Computed values

MgAlAsSe [Pmm2]
functional: HSE06
calculated energy band gap: 2.35 eV

Hg2Zn3Te5 [R3m], (11-20) surface, 8.8 Å film
functional: PBEsol
conduction band minimum below the vacuum level: 3.90 eV

Hg3SnTe2Cl6 [C2/m]
functional: r2SCAN+rVV10
average Bader charge of Hg: 0.38 e
average Bader charge of Sn: 2.13 e
average Bader charge of Te: 0.18 e
average Bader charge of Cl: -0.61 e

K3InNp2O9 [P-3m1]
functional: r2SCAN
electron effective mass: 6.20 mₑ

CsUTeO6 [Imma]
functional: r2SCAN shifted to the HSE06 gap
refractive index in the long-wavelength limit: 1.84
optical dielectric constant: 3.37
RI at 589 nm: 1.87
static electronic birefringence: 0.039
optical anisotropy Δn (589 nm): 0.041
V-number: 40

Zr2Fe3Si (11-22) [P63/mmc]
functional: r2SCAN
vacuum work function: 3.81 eV

Eu2RhIrSn4 [Amm2]
functional: r2SCAN
main component V_zz of the EFG tensor at Rh: -3.96 ×10²¹ V/m²
(V_xx − V_yy)/V_zz at the Rh site: 0.92

Hg-1212 (Hg1212)
functional: r2SCAN
G: 34 GPa
Young's modulus E: 90 GPa

ordered Mg0.5Cd0.5Te [P3m1]
functional: r2SCAN + spin-orbit coupling
remark: The undoped crystal's own electrons and holes change the coefficient by 10 μV/K or more up to 10¹⁸ per cm³ at 900 K, and the second set's often at heavier doping and lower temperature too. Those values hang on the gap, and on giving electrons and holes the same relaxation time. r2SCAN usually makes a gap too narrow. HSE06 gives these bands a gap of 1.52 eV
n_i at 600 K: 3.8e+14 cm^-3
n_i at 900 K: 4.7e+16 cm^-3

zinc titanium nitride [I-42d]
functional: PET-OMAD-S (machine-learned potential)
frequency of the lowest Γ-point optical mode (negative values denote imaginary frequencies): 149.5 1/cm

Na2MnGe2Se6 [I4/mcm]
functional: HSE06
calculated energy band gap: 2.59 eV
measured: optical gap = 1.93 eV (an indirect gap, at an unstated temperature, by UV-vis-NIR spectroscopy)

Sc4ZrTaCo6 [I4/mmm]
functional: PBEsol
elastic stiffness constant C13: 87.22 GPa
elastic stiffness constant C33: 210.8 GPa
elastic stiffness constant C44: 55.73 GPa
maximum atom-resolved spin moment: 0.606 Bohr magnetons
Poisson's ratio from the Hill-averaged bulk and shear moduli: 0.309
isotropic aggregate V_P: 5.329 km s⁻¹

C4H2N3S2 [P-1]
functional: r2SCAN+rVV10
electron effective mass: 2.40 mₑ

C2H6AlCl3Te [Pbcm]
functional: r2SCAN+rVV10
tellurium 5s band centre (filled states only, valence band top at zero): -9.96 eV
5p orbital population per Te atom (occupied states): 3.6
tellurium 5p band centre (filled states only, valence band top at zero): -1.85 eV
3p orbital population per Cl atom (occupied states): 5.5
chlorine 3p band centre (filled states only, valence band top at zero): -2.07 eV

TiPdGe [Pnma]
functional: r2SCAN + spin-orbit coupling
remark: The undoped crystal's own electrons and holes change the coefficient by 10 μV/K or more up to 10²⁰ per cm³ at 300 K, up to 10²¹ at 600 K and up to 10²¹ at 900 K, and the second set's often at heavier doping and lower temperature too. Those values hang on the overlap, and on giving electrons and holes the same relaxation time. HSE06 gives these bands no gap
c-axis Seebeck coefficient α_c (undoped, T = 300 K): 23 μV K⁻¹
c-axis Seebeck coefficient α_c (undoped, T = 600 K): 11 μV K⁻¹
c-axis Seebeck coefficient α_c (undoped, T = 900 K): -7 μV K⁻¹

AsTe3 [R-3m]
functional: r2SCAN+rVV10
volume-normalised absorption cross-section of a small spherical particle in water over 400–700 nm: 2.9 μm²/μm³
volume-normalised absorption cross-section of a small spherical particle in water over 700–1350 nm: 0.36 μm²/μm³

half-Heusler HfIrSb, free carriers (electrons)
functional: r2SCAN + spin-orbit coupling
thermopower at 300 K for a doping level of 1e+18 cm⁻³: -307 μV K⁻¹
thermopower at 300 K for a doping level of 1e+19 cm⁻³: -135 μV K⁻¹
thermopower at 300 K for a doping level of 1e+20 cm⁻³: -45 μV K⁻¹

Rb2KIrF6 [Fm-3m]
functional: r2SCAN
calculated direct gap E_g,dir with spin-orbit coupling included: 2.83 eV

Sc3Si [Pnma]
functional: r2SCAN
single-crystal elastic constant C11: 129 GPa
single-crystal elastic constant C12: 55.1 GPa
single-crystal elastic constant C13: 54.7 GPa
single-crystal elastic constant C22: 139 GPa
single-crystal elastic constant C23: 40.0 GPa
single-crystal elastic constant C33: 116 GPa

Gd2CrO6 [I-42m], on the lattice of Gd2MoO6
functional: PBEsol
calculated energy band gap: 2.10 eV

Ta2V4Ge3N3 [C2/c]
functional: r2SCAN
N(E_F) with SOC: 0.51 per eV per atom

indium(II) sulfide [P63/mmc]
functional: r2SCAN + spin-orbit coupling
intrinsic Seebeck coefficient at 900 K with DOS scattering: -694 μV K⁻¹

HRhS2 [Pmn21], +2% biaxial strain in the (010) plane, other dimensions held
functional: HSE06+D3
frequency of the lowest Γ-point optical mode (negative values denote imaginary frequencies): 91.89 1/cm

BT4 [Pmmn], H_i
functional: HSE06
(+/0) level relative to the valence band maximum: 3.86 eV
(+/0) level's depth below the conduction band minimum: 0.58 eV
(0/-) level relative to the valence band maximum: 4.34 eV
(0/-) level's depth below the conduction band minimum: 0.10 eV